Simulation summary

Formula, Symmetry, System, Method, Remark, Result, lab value
tetragonal TaRhRu2, P4/mmm, -, RPBE, -, calculated energy gap 0.0 eV, -
MgMnVTe3, P-6m2, -, r2SCAN+rVV10, -, largest local moment 4.43 μB; net magnetization 0.00 T; E(lowest non-FM order) − E(FM) -93 meV per magnetic atom, -
orthorhombic dizirconium silicide, Pnma, spin polarization neglected, r²SCAN, -, ΔHf -0.7 eV atom⁻¹, Zr2Si (I4/mcm): formation enthalpy = -209.2 kJ/mol
Cu3SbSe3, Pnma, -, r2SCAN+rVV10, -, shear modulus μ 22 GPa; Young modulus 60 GPa, -
tetragonal Na4AsI, I41/amd, -, r²SCAN, -, density ρ 2.64 g/cm³; signed distance to the hull of all other phases (positive above) 27 meV atom⁻¹; E_coh per atom 2.24 eV atom⁻¹, -
monoclinic AgTe3, P21/c, -, r²SCAN, -, ΔHf 0.0 eV atom⁻¹, -
AlB2-type titanium diboride, P6/mmm, -, PBEsol, -, B0 266 GPa, "bulk modulus = 246 GPa (ceramic, average over several tests, plate impact tests)"
rhombohedral PbCdS2, R-3m, -, r²SCAN, -, ΔHf -0.7 eV atom⁻¹, -
cubic LuRu, Pm-3m, -, PBEsol, -, volume per atom 18 Å³/atom, volume = 18.45 Å³/atom (diffraction)
delafossite copper scandium oxide, R-3m, -, PBE, -, volume per atom 13 Å³/atom, volume = 12.75 Å³/atom (diffraction)
trigonal VMoN2 (10-10) surface, P-3m1, 4.8 Å slab, r²SCAN, -, surface energy γ 2.2 J/m2, -
hexagonal Na2Sr3, P63/mmc, -, "phonons alone in r2SCAN, at 300 K", -, r2SCAN electron mean free path at room temperature 17.4 nm, -
tetragonal Be3Te2Br2, I-42d, -, HSE06, -, calculated direct band gap 3.68 eV, -
monoclinic ScPdAu3, Cm, -, r²SCAN, -, "ρph(300 K) along the best-conducting direction (r2SCAN) 12.50 μΩ-cm; ρ_max/ρ_min over crystal directions in r2SCAN 1.16; r2SCAN electron-phonon resistivity at 77 K in the Ziman approximation 2.54 μΩ-cm; phonon-limited (1/ρ)(dρ/dT) at room temperature from r2SCAN 0.35 % per K; τ_Drude (300 K, r2SCAN) 15.3 fs; ħω_p (r²SCAN) 4.92 eV", -
cubic scandium dihydride, Fm-3m, using the LuH2 cell parameters, PBE, -, N(E) within ~0.2 eV of EF 0.286 states/eV per atom; average Fermi velocity 4.863 10⁵ m/s, -
PbO, Pmn21, "sheet, 2 layers", PBE+D3(BJ), -, energy of cleavage 0.4 J/m2, -
orthorhombic Ba2(ClO4)Cl3, Pmn21, -, r²SCAN, -, net spin moment 0.0 μB per atom, -
perovskite potassium magnesium trifluoride, Pm-3m, -, HSE06, -, calculated energy gap 9.5 eV, -
trigonal ordered Ge0.25Si0.75, P3m1, -1.5% axial strain in the [0001] direction, SCAN, -, conduction-band effective mass 0.28 m₀, -
Ge2P2Te, P-3m1, "sheet, 1 layer", LDA, -, energy of cleavage 0.5 J/m2, -
YPtPb, P-62m, -, r²SCAN, -, density ρ 11.99 g/cm³; signed distance to the hull of all other phases (positive above) -18 meV atom⁻¹; E_coh per atom 5.17 eV atom⁻¹; density of states at the Fermi energy 0.38 per eV per atom, -
tetragonal Cs2Bi2O5, P4/mmm, -, "r2SCAN, for the best-conducting or the mean polarisation", -, photon energy at which the imaginary part of the interband dielectric function reaches 1 (highest-conductivity polarization or polarization average) 1.20 eV; lowest plasmon energy (best-conducting or mean polarization) 2.00 eV, -
CeHf2O6, Pca21, -, r²SCAN, -, density ρ 9.12 g/cm³; signed distance to the hull of all other phases (positive above) 54 meV atom⁻¹; E_coh per atom 7.47 eV atom⁻¹, -
tetragonal AgPb, P4/mmm, -, PBEsol, -, "N(E) within ~0.4 eV of EF 0.366 states/eV per atom; shear modulus (VRH average) 7.49 GPa; modulus of elasticity (Hill average) 21.65 GPa; highest zone-center phonon frequency of the computed cell 102.2 cm-1; Poisson's ratio (Voigt–Reuss–Hill average) 0.446; speed of sound (longitudinal, polycrystalline) 2.590 km/s", -
Sb2SeTe2, -, 2D form, r2SCAN+D3(BJ), doubtful, IP 5.0 eV, -
NaCl-type potassium bromide, -, -, PBEsol, -, "highest zone-center phonon frequency of the computed cell 125.0 cm-1; Poisson's ratio (Voigt–Reuss–Hill average) 0.279; speed of sound (longitudinal, polycrystalline) 3.087 km/s; vt (polycrystal) 1.709 km/s; Debye temperature derived from elastic moduli 173.7 K", "Poisson's ratio = 0.28 (polycrystal, 298 K), longitudinal speed of sound = 3.08 km/s (298 K), transverse speed of sound = 1.696 km/s (rock salt, single crystal, 300 K, Hill average of single-crystal constants, ultrasonic pulse), Debye temperature = 177 K (rock salt)"
3C-silicon carbide, F-43m, -3% axial strain in the [001] direction, PBE, -, volume per atom 10 Å³/atom, unstrained SiC (F-43m): volume = 10.35 Å³/atom (diffraction)
Mn2Fe3, -, "(100) film, about 10 Å thick ({211} on the underlying cubic axes), with Cr for the outermost Mn", PW91, doubtful, N(E) within ~0.2 eV of EF 1.552 states/eV per atom, -
trigonal Na11Lu5C2P2, P-3m1, -, r²SCAN, -, density ρ 3.43 g/cm³; signed distance to the hull of all other phases (positive above) 48 meV atom⁻¹; E_coh per atom 3.22 eV atom⁻¹; density of states at the Fermi energy 0.35 per eV per atom, -
C15 ScAl2, Fd-3m, -, PET-OMAD-S (machine-learned potential), without LO-TO splitting, ω_max(Γ) 467 cm-1, -
RbKCoO3, Cmcm, -, r2SCAN+U, -, density ρ 3.80 g/cm³; signed distance to the hull of all other phases (positive above) 91 meV atom⁻¹, -
tetragonal Ba4Sr3V2O11, I4/mmm, -, r2SCAN+U+rVV10, -, volume per atom 16 Å³/atom, -